TiAl2B6 (space group R-3m); DFT-r2SCAN; V/N: 8.5 A^3/atom
K2CuNbS4 (potassium copper niobium sulfide) (space group Fddd, no. 70); DFT-r2SCAN; density: 2.85 g/cm³; signed distance to the hull of all other phases (positive above): 7 meV atom⁻¹; cohesive energy: 4.21 eV/atom
LiOH (space group Pmc21); r²SCAN+rVV10; calculated bandgap energy: 5.36 eV
K2C3O4F6 (space group Pnnm, no. 58); PBE0; magnetization M: 0.00 μB per atom
Cu (space group Fm-3m); DFT-r2SCAN; mean density of states in a window of roughly ±0.2 eV centred on EF: 0.286 states/eV per atom; average electron speed at the Fermi level: 11.41 10⁵ m/s; isotropic shear modulus μ (Hill approximation): 57.55 GPa; Young's modulus (Voigt–Reuss–Hill average): 154.4 GPa; C11: 200.9 GPa; C12: 143.6 GPa; vs measured: shear modulus 48 GPa (bulk), Young's modulus 125 GPa (annealed), C11 168.4 GPa (cubic, single crystal, 298 K), C12 121.4 GPa (fcc)
Mn3Br4Cl4 (space group C2/m, no. 12); r²SCAN+rVV10; density: 3.74 g/cm³; signed distance to the hull of all other phases (positive above): 22 meV atom⁻¹; cohesive energy: 3.19 eV/atom; DOS at the Fermi level: 0.17 per eV per atom
AlBNAs (space group R3m, no. 160), uniaxial [0001] strain of -3%; PBE+rVV10L; strain energy per atom: 12.27 meV atom⁻¹; uniaxial normal stress (compression negative): -10.44 GPa
CuZnP (copper zinc phosphide) (space group P63mc, no. 186); DFT-r2SCAN; V/N: 15.9 A^3/atom
NbWS2Se2 (space group Cm), sheet, 2 layers; PBE+D3(BJ); energy of cleavage: 0.66 J m-2
Ac2GaRhO6 (actinium gallium rhodium oxide) (space group R-3, no. 148); DFT-r2SCAN; B0: 183 GPa
Ag3Mo2O8 (silver molybdenum oxide) (space group P-1, no. 2); DFT-r2SCAN; signed distance to the hull of all other phases (positive above): 17 meV atom⁻¹
Pb3SnS4 (space group Pm); r²SCAN+rVV10; magnetization M: 0.00 μB per atom
spinel MgY2Te4; r²SCAN+rVV10; heat of formation: -1.49 eV/atom
hcp elemental magnesium, at 4 GPa; DFT-PBE; product of resistivity and electron mean free path in the ab plane: 9.867 10⁻¹⁶ Ω m²; out-of-plane (c-axis) ρλ product: 9.044 10⁻¹⁶ Ω m²
Mn4AlB4 (manganese aluminum boride) (space group Immm, no. 71); DFT-r2SCAN; shear modulus G: 152.7 GPa; elastic modulus: 345 GPa
SnBiSbS4 (space group R3m), sheet, 2 layers; rVV10; energy of cleavage: 0.37 J m-2
Zr2CSb (space group P63/mmc, no. 194); DFT-r2SCAN; bandwidth of hyperbolic dispersion: 0.00 eV; CIELAB chroma: 8; CIELAB lightness: 76; red–green coordinate a*: 6; CIELAB b*: 5; lowest principal plasma energy: 4.20 eV
Ag3Al2Te4I (space group Cm); r²SCANh; calculated direct gap Eg^dir: 1.19 eV; density: 5.28 g/cm³; signed distance to the hull of all other phases (positive above): 43 meV atom⁻¹
intermetallic Zr2Ga (space group P63/mmc, no. 194); DFT-r2SCAN; heat of formation: -0.49 eV/atom; vs measured: Zr2Ga (I4/mcm): formation enthalpy -160 kJ/mol (by direct synthesis calorimetry)
Sn4Se3Te (space group P4mm); rev-vdW-DF2; density: 6.048 g/cm³; average nearest-neighbor distance: 2.931 angstrom; cell parameter a: 4.331 angstrom; c lattice constant: 12.28 angstrom; ⟨dNN⟩ (Sn site, 6-fold coordination): 3.068 angstrom
Ba3SrNb2O9 (barium strontium niobium oxide) (space group P-3m1, no. 164); DFT-r2SCAN; B0: 97 GPa
Cd2CrOsO6 (cadmium chromium osmium oxide) (space group R3, no. 146); DFT-r2SCAN; max. atomic moment: 2.38 Bohr magnetons; magnetic polarization J: 0.00 T; lowest energy among non-FM spin configurations, referenced to FM: -34 meV per magnetic atom
changchengite (IrBiS); r²SCAN+D3; heat of formation: -0.38 eV/atom
Li2CuP2 (space group P4/mbm); DFT-r2SCAN; maximum phonon frequency ω_max at the Gamma point (no NAC): 436 1/cm; frequency of the lowest-lying optical mode: 111 1/cm; RMS phonon frequency: 259 1/cm